First-principles data

Formula, Symmetry, Theory, Mean atomic volume [Å³ per atom], measured
chalcopyrite AgGaS2, I-42d, BEEF-vdW, 23, volume = 21.15 Å³/atom (diffraction)